DFT results

Compound  Symmetry  System  Theory  Remark  Result  experiment
orthorhombic Hf2PtPd  Cmmm, no. 65  -  PBEsol+DMFT  -  γ_el 7.988 mJ/(mol K²)  -
cubic Li4Al3Ge3O12I  P-43n, no. 218  -  r2SCAN meta-GGA  -  C_V,m at 50 K 62 J/(mol K); C_V,m at 100 K 156 J/(mol K); C_V,m at 200 K 308 J/(mol K); C_V,m at 298 K 402 J/(mol K); C_V,m at 600 K 515 J/(mol K); C_V,m at 1000 K 550 J/(mol K)  -
cubic HfCoNiGa  F-43m, no. 216  (110) face, film 6.3 angstroms in thickness  PBEsol+DMFT  -  γ_el 10.216 mJ/(mol K²)  -
tetragonal PdAu2Zn3  P4/mmm, no. 123  -  r2SCAN meta-GGA  -  energy above the convex hull 8 meV/atom; cohesion energy 2.91 eV per atom; density of states at the Fermi energy 0.27 per eV per atom; Sommerfeld constant without mass enhancement 3.84 mJ/(mol K²); D_calc 12.78 g/cm³; ΔE_f with SOC -0.350 eV per atom  -
cubic LaCr2Al20  Fd-3m, no. 227  -  r2SCAN meta-GGA  -  C_V,m at 50 K 80 J/(mol K); C_V,m at 100 K 260 J/(mol K); C_V,m at 200 K 448 J/(mol K); C_V,m at 298 K 511 J/(mol K); C_V,m at 600 K 557 J/(mol K); C_V,m at 1000 K 568 J/(mol K)  -
BaPd2As2  P4/mmm  element: Ba  PBEsol, harmonic, at constant volume  -  harmonic lattice specific heat at 298 K computed with the PBEsol functional 120.5 J/(mol K)  heat capacity = 124 J/(mol K) (300 K, relaxation calorimetry)
rhombohedral MoO2F2  R3c, no. 161  -  a learned potential, harmonic, on a structure that the potential relaxed and DFT didn't  -  upper-to-lower edge frequency ratio of the lowest phonon band gap (machine-learning potential, 1 if no gap) 1.03; zero-point vibrational energy (ZPVE) from a machine-learning interatomic potential 70.5 meV/atom; harmonic lattice entropy at 298 K from ML force field phonons 112.0 J/(mol K)  -
amorphous As28Sb10Te38Se24  -  -  r²SCAN+rVV10  a learned potential made the glass  vibrational entropy (300 K) 5.56 k_B per atom; phonon zero-point energy 21.3 meV/atom  -
orthorhombic CaO2  Pna21, no. 33  -  r2SCAN meta-GGA  -  50 K vibrational entropy 1.8 J/(mol K); 100 K vibrational entropy 11.4 J/(mol K); 200 K vibrational entropy 37.2 J/(mol K); 298 K vibrational entropy 59.4 J/(mol K); 600 K vibrational entropy 105.0 J/(mol K); 1000 K vibrational entropy 141.6 J/(mol K)  -
orthorhombic Ba3InAlGe2  Imm2, no. 44  -  r2SCAN meta-GGA  -  energy above the convex hull 17 meV/atom; cohesion energy 3.46 eV per atom; density of states at the Fermi energy 0.38 per eV per atom; Sommerfeld constant without mass enhancement 6.30 mJ/(mol K²); D_calc 4.97 g/cm³  -
trigonal Rb3Ag2SnCl9  P-3m1, no. 164  -  r²SCAN+rVV10  -  energy above the convex hull 49 meV/atom; cohesion energy 3.14 eV per atom; density of states at the Fermi energy 0.06 per eV per atom; Sommerfeld constant without mass enhancement 2.0 mJ/(mol K²); D_calc 3.63 g/cm³; ΔE_f with SOC -1.535 eV per atom  -
monoclinic RbFeCrTe3  P21/m, no. 11  -  r²SCAN+rVV10  -  energy above the convex hull 11 meV/atom; cohesion energy 3.42 eV per atom; density of states at the Fermi energy 0.19 per eV per atom; Sommerfeld constant without mass enhancement 2.64 mJ/(mol K²); D_calc 5.34 g/cm³; ΔE_f with SOC -0.576 eV per atom  -
orthorhombic YAuAl3  Pnma, no. 62  -  r2SCAN meta-GGA  -  energy above the convex hull 98 meV/atom; cohesion energy 4.22 eV per atom; density of states at the Fermi energy 0.28 per eV per atom; Sommerfeld constant without mass enhancement 3.30 mJ/(mol K²); D_calc 6.30 g/cm³; ΔE_f with SOC -0.574 eV per atom  -
monoclinic LaAgAl  C2/m, no. 12  -  r2SCAN meta-GGA  -  energy above the convex hull 31 meV/atom; cohesion energy 3.87 eV per atom; density of states at the Fermi energy 0.66 per eV per atom; Sommerfeld constant without mass enhancement 4.68 mJ/(mol K²); D_calc 6.22 g/cm³  -
tetragonal FeNi6Pt  P4/mmm, no. 123  -  r2SCAN meta-GGA  -  energy above the convex hull 37 meV/atom; cohesion energy 4.87 eV per atom; density of states at the Fermi energy 1.01 per eV per atom; Sommerfeld constant without mass enhancement 19.12 mJ/(mol K²); D_calc 11 g/cm³; ΔE_f with SOC -0.084 eV per atom  -
tetragonal Cu2BeSiSe4  I-42m, no. 121  -  r2SCAN meta-GGA  -  C_V,m at 50 K 53.6 J/(mol K); C_V,m at 100 K 109.6 J/(mol K); C_V,m at 200 K 160.8 J/(mol K); C_V,m at 298 K 179.2 J/(mol K); C_V,m at 600 K 193.6 J/(mol K); C_V,m at 1000 K 197.6 J/(mol K)  -
monoclinic KYbGeSe4  P21, no. 4  -  r²SCAN+rVV10  -  energy above the convex hull 16 meV/atom; cohesion energy 3.76 eV per atom; density of states at the Fermi energy 0.41 per eV per atom; Sommerfeld constant without mass enhancement 6.72 mJ/(mol K²); D_calc 5.13 g/cm³; ΔE_f with SOC -1.194 eV per atom  -
monoclinic Ba2AgZn6Al  C2/m, no. 12  -  r2SCAN meta-GGA  -  energy above the convex hull 86 meV/atom; cohesion energy 2.13 eV per atom; density of states at the Fermi energy 0.44 per eV per atom; Sommerfeld constant without mass enhancement 10.3 mJ/(mol K²); D_calc 5.75 g/cm³  -
tetragonal BaCu2GaGe  P4/nmm, no. 129  -  r2SCAN meta-GGA  -  energy above the convex hull 103 meV/atom; cohesion energy 3.60 eV per atom; density of states at the Fermi energy 0.53 per eV per atom; Sommerfeld constant without mass enhancement 6.20 mJ/(mol K²); D_calc 6.72 g/cm³  -
orthorhombic Mn3Fe2Co3  Pmm2, no. 25  -  PBEsol+DMFT  -  γ_el 46.376 mJ/(mol K²)  -
hexagonal Al3O3N  P63/m, no. 176  -  r²SCAN, quasi-harmonic to first order, at constant pressure, with the electrons' part, if any  -  r2SCAN-calculated heat capacity Cp at 300 K 110.6 J/(mol K)  -
Ag2S  Cmcm  -  r²SCAN+rVV10, harmonic  -  highest frequency in the r²SCAN phonon dispersion 314 cm^-1; lattice vibrational entropy (r2SCAN, T = 298 K) 141.3 J/(mol K); most negative vibrational frequency with the r2SCAN meta-GGA (0 if all frequencies are real) 0 cm^-1; one-dimensional root-mean-square displacement of silver at 0 K from r2SCAN 0.0575 Å; r2SCAN Ag-projected mean phonon frequency ⟨ω⟩ 74 cm^-1; silver mean force constant ⟨F⟩ calculated with r2SCAN 62 N/m  Ag2S (monoclinic, P21/c): standard entropy = 144 J/(mol K) (298 K)
cubic Pb2Sb2O7  Fd-3m, no. 227  -  r2SCAN meta-GGA  -  energy above the convex hull 93 meV/atom; cohesion energy 4.20 eV per atom; density of states at the Fermi energy 0.37 per eV per atom; Sommerfeld constant without mass enhancement 9.5 mJ/(mol K²); D_calc 8.32 g/cm³; ΔE_f with SOC -1.348 eV per atom  -
orthorhombic La6Cu5Au  Immm, no. 71  -  r2SCAN meta-GGA  -  energy above the convex hull 57 meV/atom; cohesion energy 4.10 eV per atom; density of states at the Fermi energy 0.75 per eV per atom; Sommerfeld constant without mass enhancement 21.2 mJ/(mol K²); D_calc 7.54 g/cm³; ΔE_f with SOC -0.236 eV per atom  -
cubic NiCu  Pm-3m, no. 221  fixed IrCu cell  PBEsol+DMFT  -  γ_el 26.70 mJ/(mol K²)  -
rhombohedral Rb2Hg(SeO3)2  R-3m, no. 166  -  r2SCAN meta-GGA  -  C_V,m at 50 K 91 J/(mol K); C_V,m at 100 K 148 J/(mol K); C_V,m at 200 K 199 J/(mol K); C_V,m at 298 K 227 J/(mol K); C_V,m at 600 K 258 J/(mol K); C_V,m at 1000 K 268 J/(mol K)  -
tetragonal NbIr  P4/mmm, no. 123  under uniaxial strain of -0.5% in the [100] direction  PBEsol+DMFT  -  γ_el 4.048 mJ/(mol K²)  -
orthorhombic InB4N5  Imm2, no. 44  -  PET-OMAD-S (machine-learned potential)  -  frequency of the lowest Γ-point optical mode (negative values denote imaginary frequencies) 163.3 cm^-1; α_V/3 (300 K) 2.792 ppm/K; Grüneisen coefficient at a temperature of 300 K 0.930; C_P(T = 300 K) 117.6 J/(mol K); entropy at 298.15 K 75.59 J/(mol K)  -
monoclinic Y6PdSe3S2  C2/m, no. 12  -  r2SCAN meta-GGA  -  energy above the convex hull 17 meV/atom; cohesion energy 5.44 eV per atom; density of states at the Fermi energy 0.41 per eV per atom; Sommerfeld constant without mass enhancement 11.6 mJ/(mol K²); D_calc 5.61 g/cm³  -
kesterite AgCuZnSnSe4  -  -  r²SCAN+rVV10  -  50 K vibrational entropy 57.6 J/(mol K); 100 K vibrational entropy 134.4 J/(mol K); 200 K vibrational entropy 248.8 J/(mol K); 298 K vibrational entropy 323.2 J/(mol K); 600 K vibrational entropy 459.2 J/(mol K); 1000 K vibrational entropy 560.8 J/(mol K)  -
orthorhombic TmNiAl2  Cmcm, no. 63  -  PBEsol+DMFT at 600 K with a fixed double counting  4f levels left out  magnetic-ion PDOS normalized to the total DOS at the poorer DMFT gap edge (0 when the gap is absent or determined by a wide band) 0.00 %; electronic heat capacity coefficient by DMFT 4.12 mJ/(mol K²)  -
CuAu4Zn7  P-1  -  r2SCAN meta-GGA  -  energy above the convex hull 37 meV/atom; cohesion energy 2.48 eV per atom; density of states at the Fermi energy 0.22 per eV per atom; Sommerfeld constant without mass enhancement 6.1 mJ/(mol K²); D_calc 12.06 g/cm³; ΔE_f with SOC -0.170 eV per atom  -